Computed values

Ba6N2Po3 [R-3c]
functional: r2SCAN+rVV10
cell volume per atom: 35.1 Å^3/atom

PbSrSe2 [#166]
functional: hybrid DFT (HSE06)
calculated E_g (direct): 2.11 eV

MgCdGe2P4 [I-4]
functional: GLLB-SC
electron effective mass m*: 0.25 m_0

Sc2(SCN)4S [C2/m]
functional: DFT-LDA
formation energy from the elements: -0.41 eV per atom

hexagonal diamond Si, +1% [11-20] uniaxial strain
functional: MS2
strain energy: 1.115 meV per atom
uniaxial stress σ (positive in tension): 1.829 GPa

GaCsSe2-mC16
functional: G0W0 with the Bethe-Salpeter equation (from r2SCAN)
calculated G0W0+BSE optical gap: 3.57 eV
G0W0-BSE energy of the first direct exciton: 3.61 eV
calculated excitonic binding energy entering the optical bandgap: 0.78 eV

Tl2CsO2F3 [#166]
functional: r2SCAN+rVV10
formation energy from the elements: -1.65 eV per atom

MgO [Fm-3m], at 4.5 GPa
functional: DFT (PBEsol)
cell volume per atom: 9.1 Å^3/atom
observed: MgO (Fm-3m) at ambient pressure: volume 9.33 Å³/atom (298 K, diffraction)